DFT results

r2SCAN+U run on Mg15NiO16 (space group P4/mmm) finished: site magnetic moment (max.) = 1.66 μ_B, magnetization = 0.00 T, energy gain of the FM state over the most stable alternative spin configuration = -84 meV per magnetic atom
r2SCAN+U run on V2Sr3Si3O12 (space group Ia-3d) (remark: the magnetic order is undecided) finished: site magnetic moment (max.) = 1.58 μ_B, magnetization = 0.20 T, energy gain of the FM state over the most stable alternative spin configuration = 0.0 meV per magnetic atom
HSE06 run on BaV3NS4 (space group P21) (remark: the magnetic order is undecided) finished: site magnetic moment (max.) = 1.59 μ_B, magnetization = 0.00 T
r2SCAN+U run on FeZnO2 (space group Pca21) finished: site magnetic moment (max.) = 3.28 μ_B, magnetization = 0.00 T, energy gain of the FM state over the most stable alternative spin configuration = -46 meV per magnetic atom
r2SCAN run on Fe2Rh3Si (space group C2/m) finished: site magnetic moment (max.) = 3.31 μ_B, magnetization = 0.00 T, absolute DOS spin polarization at E_F = 0.00 %, energy gain of the FM state over the most stable alternative spin configuration = -36 meV per magnetic atom
r2SCAN+U run on MgMnO3 (space group R-3) finished: site magnetic moment (max.) = 2.64 μ_B, magnetization = 0.72 T, energy gain of the FM state over the most stable alternative spin configuration = 2 meV per magnetic atom [experiment: ordered moment = 2.527 μB (for Mn, 3 K, powder neutron diffraction)]
r2SCAN+U run on Be4CuO5 (space group P-4m2) finished: site magnetic moment (max.) = 0.63 μ_B, magnetization = 0.00 T, energy gain of the FM state over the most stable alternative spin configuration = -17 meV per magnetic atom
r2SCAN run on Mn2Co2Al3 (space group I4/mmm) finished: site magnetic moment (max.) = 3.14 μ_B, magnetization = 0.00 T, absolute DOS spin polarization at E_F = 0.00 %, energy gain of the FM state over the most stable alternative spin configuration = -41 meV per magnetic atom
r2SCAN run on Ag6VBa (space group C2/m) finished: site magnetic moment (max.) = 1.90 μ_B, magnetization = 0.00 T, absolute DOS spin polarization at E_F = 0.00 %
HSE06 run on MoNbO4 (space group Cmmm) finished: site magnetic moment (max.) = 1.60 μ_B, magnetization = 0.00 T
r2SCAN+rVV10 run on Cd4MnTe5 (space group I-4) (remark: the magnetic order is undecided) finished: site magnetic moment (max.) = 4.38 μ_B, magnetization = 0.00 T, energy gain of the FM state over the most stable alternative spin configuration = -5 meV per magnetic atom
HSE06 run on MnGe2O6 (space group P42/mnm) (remark: the magnetic order is undecided) finished: site magnetic moment (max.) = 2.59 μ_B, magnetization = 0.00 T, energy gain of the FM state over the most stable alternative spin configuration = 0.0 meV per magnetic atom
r2SCAN+U+rVV10 run on MgVO3 (space group Cmcm) (remark: the magnetic order is undecided) finished: site magnetic moment (max.) = 0.72 μ_B, magnetization = 0.00 T, energy gain of the FM state over the most stable alternative spin configuration = 0.0 meV per magnetic atom
r2SCANh run on FeF3 (space group I-4) finished: site magnetic moment (max.) = 3.90 μ_B, magnetization = 0.00 T, energy gain of the FM state over the most stable alternative spin configuration = -100 meV per magnetic atom [experiment: FeF3 (R-3c): saturation magnetisation = 0.00402 T (300 K, weak ferromagnetic moment); FeF3 (pyrochlore, Fd-3m): ordered moment = 3.32 μB (for Fe, neutron diffraction)]
r2SCAN+rVV10 run on NiCuYS4 (space group P3m1) (remark: the magnetic order is undecided) finished: site magnetic moment (max.) = 1.29 μ_B, magnetization = 0.00 T
r2SCAN run on Mg2BiO4 (space group Fd-3m) finished: site magnetic moment (max.) = 0.16 μ_B, magnetization = 0.00 T, energy gain of the FM state over the most stable alternative spin configuration = -7 meV per magnetic atom